Simulation summary

1. TlAlTe2 in I-42d: HSEsol calculated bandgap 2.13 eV
2. NaCuTe in P21/m: r²SCAN+rVV10 calculated bandgap 1.24 eV
3. ZnSc2S4 in Fd-3m: hybrid DFT (HSE06) calculated bandgap 1.57 eV [expt.: band gap 2.07 eV (powder, diffuse reflectance)]
4. SeS2 in P-3m1, start: r²SCAN: GW (G0W0 from r²SCAN) calculated bandgap 0.83 eV
5. In2PH4I3 in P3m1: DD-r²SCANH with spin-orbit coupling calculated bandgap 3.00 eV
6. K2S5 in P212121: hybrid DFT (HSE06) calculated bandgap 2.67 eV
7. tetragonal LaOF: DD-r²SCANH with spin-orbit coupling calculated bandgap 7.72 eV
8. NbO2F in P21: hybrid DFT (HSE06) calculated bandgap 3.73 eV [expt.: NbO2F (ReO3 type, Pm-3m): optical gap 3.1 eV (diffuse reflectance)]
9. wolframite-type ScNbO4 in P2/c: r²SCAN+rVV10 calculated bandgap 4.00 eV [expt.: band gap 4.8 eV (monoclinic wolframite-type, powder, UV-vis diffuse reflectance)]
10. InAl3P4 in P-4m2, on the lattice of InGa3P4: hybrid DFT (HSE06) calculated bandgap 2.20 eV
11. LaRhAl4Si2 in P4/mmm: DFT (r2SCAN) calculated bandgap 0.00 eV
12. K2HI in P4/mmm: AM05 calculated bandgap 2.96 eV
13. B2 ZrRu, pressure: 6 GPa: DFT-PBEsol calculated bandgap 0.00 eV
14. MgO in Fm-3m: HSE06@PBE calculated bandgap 6.51 eV [expt.: band gap 7.8 eV]
15. Tl4CdF6 in I4/mmm: HSEsol calculated bandgap 3.69 eV
16. PbCeV2O8 in I-4m2: DFT (r2SCAN) calculated bandgap 0.81 eV
17. ZnSiN2 in R3m, (11-20) in-plane biaxial strain of +3%: DFT-PBE calculated bandgap 0.45 eV
18. Rb2NaSbF6 in Fm-3m: hybrid DFT (HSE06) calculated bandgap 5.41 eV
19. In2GaN3 in P-3m1: PBE+D3 calculated bandgap 0.34 eV
20. ICl3 in P-1: hybrid DFT (HSE06) calculated bandgap 2.58 eV
21. TbZnSbTe in P3m1: hybrid DFT (HSE06) (remark: 4f levels left out) calculated bandgap 0.77 eV
22. Hg3UO6 in R-3: hybrid DFT (HSE06) calculated bandgap 2.88 eV
23. PbBiO3 in Pm-3m: DFT (LDA) calculated bandgap 0.00 eV
24. Cd2P2Se6 in R-3: r²SCAN+D4 calculated bandgap 1.65 eV [expt.: band gap 2.28 eV (rhombohedral)]